formula  symmetry  case  functional  volume [Å³/atom]  experiment
Cu3BiO4  I-42m  -  GGA-PBEsol  12  -
K2NiPbO4  P2/m  ferromagnetic (001) sheets with alternating magnetization  GGA-PBEsol  14  -
KAcCoO4  P21/m  -  r²SCAN+U  20  -
TiCuAuAl  F-43m  -  r2SCAN meta-GGA  15  -
In2Ga4NP4As  P1  -  r2SCAN meta-GGA  21  -
Cr5Se4  I4/m  -  MACE-MPA-0 (machine-learned potential)  17  -
Rb2HfCl2I4  C2/m  -  HSE06 hybrid DFT  40  -
UN  Fm-3m  -  BLYP  15  volume 14.62 Å³/atom (diffraction)
CaAu3Al2  P6/mmm  -  r2SCAN meta-GGA  19  -
ZrCoRuAl  F-43m  -  r2SCAN meta-GGA  15  -
CaGaGeH  P3m1  -  r²SCAN+D3(BJ)  17  volume 17.90 Å³/atom (diffraction)
Sc2ZrAs3  I4/mmm  -  r2SCAN meta-GGA  20  -
B31 NiSi  -  -  revTPSS  12  volume 12.15 Å³/atom (diffraction)
V7Ru  I4/mmm  -4.5% uniaxial strain along [001]  HSE06 hybrid DFT  13  -
CuBiO2  P21/m  -  SevenNet-0 (machine-learned potential)  17  -
Hf3InB5  P-6m2  -  r2SCAN meta-GGA  12  -
V2GaC  R3m  -  OFR2  12  -
Ba2Mn2FeCoP4  C222  -  GGA-PBEsol  17  -
HfZr2PdNi3Sb4  Pm  -0.8% isotropic strain within the (001) plane  r2SCAN meta-GGA  19  -
AcB6  Pm-3m  -  revTPSS  10  -
AuSbO2  R-3m  -2% biaxial strain in the (0001) plane  GGA-PBEsol  17  -
CsGeSb  P63mc  -  r2SCAN meta-GGA  37  -
ordered Hf0.8Ti0.2N  R-3m  -  r2SCAN meta-GGA  11  -
ordered Cs0.5Rb0.5InO  P1  -  GGA-PBEsol  26  -
Rb2TiI4Cl2  C2/m  -  r²SCAN+rVV10  35  -
Cu2HgGeSe2Te2  Fmm2  -  PET-MAD-S 1.6 (machine-learned potential)  26  -
Na2CdSnCl6  R3  -  HSE06 hybrid DFT  27  -
ZrSe2  R-3m  -  rVV10  27  -
AuSb  Cmcm  -  r2SCAN meta-GGA  25  -
Hf2V4Zn3C3  C2/c  -  r2SCAN meta-GGA  13  -
SrCu2Ga  C2/m  -  r2SCAN meta-GGA  21  SrCu2Ga (R-3m): volume 20.96 Å³/atom (diffraction)
SnAgAuInBi  P3m1  -  r2SCAN meta-GGA  29  -